With r2SCAN, we obtain for VCu4Au5 (P4/mmm) an energy above the convex hull of 16 meV atom⁻¹, a crystal binding energy relative to isolated atoms of 3.81 eV/atom, a density of states at the Fermi energy of 0.37 per eV per atom, a bare electronic specific heat coefficient γ of 8.8 mJ/(mol K²), a crystallographic density D$_x$ of 14.44 g cm⁻³ and a formation energy with SOC of -0.086 eV/atom.
Calculations on Zr$_2$CoP$_2$ (P6$_3$/mmc) with r2SCAN yield an energy above the convex hull of 24 meV atom⁻¹, a crystal binding energy relative to isolated atoms of 5.86 eV/atom, a density of states at the Fermi energy of 0.25 per eV per atom, a bare electronic specific heat coefficient γ of 2.95 mJ/(mol K²) and a crystallographic density D$_x$ of 6.30 g cm⁻³.
Calculations on Co4AuGa5 (P4/mmm) with r2SCAN yield an energy above the convex hull of 61 meV atom⁻¹, a crystal binding energy relative to isolated atoms of 3.79 eV/atom, a density of states at the Fermi energy of 0.30 per eV per atom, a bare electronic specific heat coefficient γ of 7.2 mJ/(mol K²), a crystallographic density D$_x$ of 10.24 g cm⁻³ and a formation energy with SOC of -0.135 eV/atom.
Calculations on CuTiSnS4 (Imma) with r2SCAN yield an energy above the convex hull of 21 meV atom⁻¹, a crystal binding energy relative to isolated atoms of 4.27 eV/atom, a density of states at the Fermi energy of 0.28 per eV per atom, a bare electronic specific heat coefficient γ of 4.69 mJ/(mol K²), a crystallographic density D$_x$ of 4.35 g cm⁻³ and a formation energy with SOC of -0.891 eV/atom.
Calculations on Pd$_5$CuZn$_2$ (Pbam) with r2SCAN yield an energy above the convex hull of 32 meV atom⁻¹, a crystal binding energy relative to isolated atoms of 3.78 eV/atom, a density of states at the Fermi energy of 0.40 per eV per atom, a bare electronic specific heat coefficient γ of 7.52 mJ/(mol K²) and a crystallographic density D$_x$ of 10.71 g cm⁻³.
With r2SCAN, we obtain for ZrCoIrGa (F-43m) an energy above the convex hull of 35 meV atom⁻¹, a crystal binding energy relative to isolated atoms of 5.76 eV/atom, a density of states at the Fermi energy of 0.29 per eV per atom, a bare electronic specific heat coefficient γ of 2.76 mJ/(mol K²), a crystallographic density D$_x$ of 11.31 g cm⁻³ and a formation energy with SOC of -0.656 eV/atom.
With r2SCAN, we obtain for SrIrAgGe (P4/nmm) an energy above the convex hull of 87 meV atom⁻¹, a crystal binding energy relative to isolated atoms of 4.39 eV/atom, a density of states at the Fermi energy of 0.43 per eV per atom, a bare electronic specific heat coefficient γ of 4.00 mJ/(mol K²), a crystallographic density D$_x$ of 8.34 g cm⁻³ and a formation energy with SOC of -0.460 eV/atom.
Calculations on Sr2TiPd3As4 (P-4m2) with r2SCAN yield an energy above the convex hull of 57 meV atom⁻¹, a crystal binding energy relative to isolated atoms of 4.12 eV/atom, a density of states at the Fermi energy of 0.35 per eV per atom, a bare electronic specific heat coefficient γ of 8.3 mJ/(mol K²) and a crystallographic density D$_x$ of 6.91 g cm⁻³.
With r2SCAN, we obtain for Mn$_2$VGe (Fm$\bar{3}$m) an energy above the convex hull of 0.0 meV atom⁻¹, a crystal binding energy relative to isolated atoms of 4.00 eV/atom, a density of states at the Fermi energy of 0.25 per eV per atom, a bare electronic specific heat coefficient γ of 2.32 mJ/(mol K²) and a crystallographic density D$_x$ of 6.98 g cm⁻³.
With r2SCAN+rVV10, we obtain for Ca$_3$N (P6$_3$/mcm) an energy above the convex hull of 28 meV atom⁻¹, a crystal binding energy relative to isolated atoms of 3.53 eV/atom, a density of states at the Fermi energy of 0.46 per eV per atom, a bare electronic specific heat coefficient γ of 4.32 mJ/(mol K²) and a crystallographic density D$_x$ of 1.91 g cm⁻³.
With r2SCAN, we obtain for V$_{12}$Ga$_3$P (Pmmm) an energy above the convex hull of 46 meV atom⁻¹, a crystal binding energy relative to isolated atoms of 4.59 eV/atom, a density of states at the Fermi energy of 1.07 per eV per atom, a bare electronic specific heat coefficient γ of 40.3 mJ/(mol K²) and a crystallographic density D$_x$ of 6.64 g cm⁻³.
Calculations on La$_2$IrAg (P2$_1$/m) with r2SCAN yield an energy above the convex hull of 0.0 meV atom⁻¹, a crystal binding energy relative to isolated atoms of 5.08 eV/atom, a density of states at the Fermi energy of 0.66 per eV per atom, a bare electronic specific heat coefficient γ of 6.20 mJ/(mol K²), a crystallographic density D$_x$ of 8.91 g cm⁻³ and a formation energy with SOC of -0.600 eV/atom.
With r2SCAN+rVV10, we obtain for AuTa$_2$Se$_6$ (C2/m) an energy above the convex hull of 19 meV atom⁻¹, a crystal binding energy relative to isolated atoms of 4.74 eV/atom, a density of states at the Fermi energy of 0.31 per eV per atom, a bare electronic specific heat coefficient γ of 6.57 mJ/(mol K²), a crystallographic density D$_x$ of 8.37 g cm⁻³ and a formation energy with SOC of -0.658 eV/atom.
Calculations on Sc$_3$RuPt$_2$ (P4/mmm) with r2SCAN yield an energy above the convex hull of 7 meV atom⁻¹, a crystal binding energy relative to isolated atoms of 6.08 eV/atom, a density of states at the Fermi energy of 0.33 per eV per atom, a bare electronic specific heat coefficient γ of 4.68 mJ/(mol K²), a crystallographic density D$_x$ of 10.12 g cm⁻³ and a formation energy with SOC of -1.110 eV/atom.
With r2SCAN, we obtain for AuGeS (Pca21) an energy above the convex hull of 67 meV atom⁻¹, a crystal binding energy relative to isolated atoms of 3.55 eV/atom, a density of states at the Fermi energy of 0.29 per eV per atom, a bare electronic specific heat coefficient γ of 2.04 mJ/(mol K²), a crystallographic density D$_x$ of 8.47 g cm⁻³ and a formation energy with SOC of -0.145 eV/atom.
With r2SCAN, we obtain for Sc$_4$Ag$_3$Al (R$\bar{3}$m) an energy above the convex hull of 3 meV atom⁻¹, a crystal binding energy relative to isolated atoms of 3.86 eV/atom, a density of states at the Fermi energy of 0.71 per eV per atom, a bare electronic specific heat coefficient γ of 13.36 mJ/(mol K²) and a crystallographic density D$_x$ of 5.54 g cm⁻³.
Calculations on MgZr$_2$Zn$_2$ (P4/mbm) with r2SCAN yield an energy above the convex hull of 27 meV atom⁻¹, a crystal binding energy relative to isolated atoms of 3.44 eV/atom, a density of states at the Fermi energy of 0.56 per eV per atom, a bare electronic specific heat coefficient γ of 6.60 mJ/(mol K²) and a crystallographic density D$_x$ of 5.84 g cm⁻³.
Calculations on Sr$_2$Pt$_2$Sb (Immm) with r2SCAN+rVV10 yield an energy above the convex hull of 41 meV atom⁻¹, a crystal binding energy relative to isolated atoms of 4.80 eV/atom, a density of states at the Fermi energy of 0.18 per eV per atom, a bare electronic specific heat coefficient γ of 2.05 mJ/(mol K²), a crystallographic density D$_x$ of 9.33 g cm⁻³ and a formation energy with SOC of -0.973 eV/atom.
With r2SCAN, we obtain for SrNiSi (P21/c) an energy above the convex hull of 0.0 meV atom⁻¹, a crystal binding energy relative to isolated atoms of 4.25 eV/atom, a density of states at the Fermi energy of 0.38 per eV per atom, a bare electronic specific heat coefficient γ of 2.67 mJ/(mol K²) and a crystallographic density D$_x$ of 4.52 g cm⁻³.
Calculations on Rh$_6$IrCu (P4/mmm) with r2SCAN yield an energy above the convex hull of 31 meV atom⁻¹, a crystal binding energy relative to isolated atoms of 5.44 eV/atom, a density of states at the Fermi energy of 1.27 per eV per atom, a bare electronic specific heat coefficient γ of 24.00 mJ/(mol K²), a crystallographic density D$_x$ of 13.36 g cm⁻³ and a formation energy with SOC of 0.015 eV/atom.
Calculations on ScNiRh (Imma) with r2SCAN yield an energy above the convex hull of 72 meV atom⁻¹, a crystal binding energy relative to isolated atoms of 5.35 eV/atom, a density of states at the Fermi energy of 0.98 per eV per atom, a bare electronic specific heat coefficient γ of 6.96 mJ/(mol K²) and a crystallographic density D$_x$ of 7.74 g cm⁻³.
Calculations on BaMgAuAl$_2$ (Imm2) with r2SCAN yield an energy above the convex hull of 40 meV atom⁻¹, a crystal binding energy relative to isolated atoms of 3.32 eV/atom, a density of states at the Fermi energy of 0.52 per eV per atom, a bare electronic specific heat coefficient γ of 6.10 mJ/(mol K²), a crystallographic density D$_x$ of 5.62 g cm⁻³ and a formation energy with SOC of -0.462 eV/atom.
With r2SCAN+rVV10, we obtain for SrCuBi$_2$ (P4/nmm) an energy above the convex hull of 86 meV atom⁻¹, a crystal binding energy relative to isolated atoms of 3.25 eV/atom, a density of states at the Fermi energy of 0.44 per eV per atom, a bare electronic specific heat coefficient γ of 4.16 mJ/(mol K²), a crystallographic density D$_x$ of 8.56 g cm⁻³ and a formation energy with SOC of -0.472 eV/atom.
Calculations on SrRhAl$_9$ (P6$_3$/mmc) with r2SCAN yield an energy above the convex hull of 4 meV atom⁻¹, a crystal binding energy relative to isolated atoms of 3.97 eV/atom, a density of states at the Fermi energy of 0.36 per eV per atom, a bare electronic specific heat coefficient γ of 9.3 mJ/(mol K²) and a crystallographic density D$_x$ of 3.54 g cm⁻³.
Calculations on Sc$_2$ZrCo$_4$Ge$_4$ (Immm) with r2SCAN yield an energy above the convex hull of 20 meV atom⁻¹, a crystal binding energy relative to isolated atoms of 4.95 eV/atom, a density of states at the Fermi energy of 0.53 per eV per atom, a bare electronic specific heat coefficient γ of 13.9 mJ/(mol K²) and a crystallographic density D$_x$ of 7.09 g cm⁻³.
Calculations on AcReH$_9$ (P6$_3$/mmc) with r2SCAN yield an energy above the convex hull of 0.0 meV atom⁻¹, a crystal binding energy relative to isolated atoms of 3.19 eV/atom, a density of states at the Fermi energy of 0.13 per eV per atom, a bare electronic specific heat coefficient γ of 3.4 mJ/(mol K²), a crystallographic density D$_x$ of 7.02 g cm⁻³ and a formation energy with SOC of -0.265 eV/atom.
Calculations on Sc5Co2IrIn2 (P4/mbm) with r2SCAN yield an energy above the convex hull of 136 meV atom⁻¹, a crystal binding energy relative to isolated atoms of 4.62 eV/atom, a density of states at the Fermi energy of 0.53 per eV per atom, a bare electronic specific heat coefficient γ of 12.6 mJ/(mol K²), a crystallographic density D$_x$ of 6.74 g cm⁻³ and a formation energy with SOC of -0.465 eV/atom.
Calculations on Ca$_6$RhGa$_2$ (P$\bar{6}$2m) with r2SCAN yield an energy above the convex hull of 42 meV atom⁻¹, a crystal binding energy relative to isolated atoms of 2.99 eV/atom, a density of states at the Fermi energy of 0.41 per eV per atom, a bare electronic specific heat coefficient γ of 8.64 mJ/(mol K²) and a crystallographic density D$_x$ of 3.17 g cm⁻³.
With r2SCAN, we obtain for Yb$_5$Pb$_3$ (P6$_3$/mcm) an energy above the convex hull of 0.0 meV atom⁻¹, a crystal binding energy relative to isolated atoms of 2.97 eV/atom, a density of states at the Fermi energy of 2.32 per eV per atom, a bare electronic specific heat coefficient γ of 43.68 mJ/(mol K²), a crystallographic density D$_x$ of 9.89 g cm⁻³ and a formation energy with SOC of -0.691 eV/atom. Experimentally, it has a formation enthalpy of -462 kJ/mol, or -0.598 eV/atom (298 K, Knudsen effusion mass spectrometry).
With r2SCAN, we obtain for Y$_2$Ti$_3$Sn$_4$ (Pnma) an energy above the convex hull of 0.0 meV atom⁻¹, a crystal binding energy relative to isolated atoms of 4.55 eV/atom, a density of states at the Fermi energy of 0.54 per eV per atom, a bare electronic specific heat coefficient γ of 11.43 mJ/(mol K²), a crystallographic density D$_x$ of 6.49 g cm⁻³ and a formation energy with SOC of -0.629 eV/atom.
Calculations on Dy$_3$Ga$_5$ (Pnma) with r2SCAN yield an energy above the convex hull of 19 meV atom⁻¹, a density of states at the Fermi energy of 0.46 per eV per atom, a bare electronic specific heat coefficient γ of 8.56 mJ/(mol K²) and a crystallographic density D$_x$ of 8.34 g cm⁻³.
Calculations on Ni$_2$RuRh$_2$ (P$\bar{3}$m1) with r2SCAN yield an energy above the convex hull of 98 meV atom⁻¹, a crystal binding energy relative to isolated atoms of 5.20 eV/atom, a density of states at the Fermi energy of 1.35 per eV per atom, a bare electronic specific heat coefficient γ of 15.95 mJ/(mol K²) and a crystallographic density D$_x$ of 11.14 g cm⁻³.